First-principles data

When VC (Fm-3m) is measured, the Sommerfeld coefficient is 3.14 mJ/(mol K²) (nearly stoichiometric composition).
Task: estimate the r2SCAN with the coupling to phonons result for rocksalt vanadium carbide.
Answer: Sommerfeld coefficient γ in r2SCAN 5.02 mJ/(mol K²)

When PdBi2 (I4/mmm) is measured, the Sommerfeld coefficient is 7.56 mJ/(mol K²) (β, single crystal, specific heat).
Task: estimate the r2SCAN with the coupling to phonons result for beta-PdBi2.
Answer: Sommerfeld coefficient γ in r2SCAN 6.81 mJ/(mol K²)

Measurements on V2GeC (P63/mmc) find a Sommerfeld coefficient of 19 mJ/(mol K²) (MAX phase, low-temperature heat capacity).
Task: estimate the r2SCAN with the coupling to phonons result for V2GeC [P63/mmc].
Answer: Sommerfeld coefficient γ in r2SCAN 9.52 mJ/(mol K²)

As measured, Ni3Sn (P63/mmc) has a Sommerfeld coefficient of 9 mJ/(mol K²) (from the heat capacity, on a polycrystal).
Task: estimate the r2SCAN with the coupling to phonons result for the Ni-Sn compound Ni3Sn [Pmmn, orthorhombic].
Answer: Sommerfeld coefficient γ in r2SCAN 6.12 mJ/(mol K²)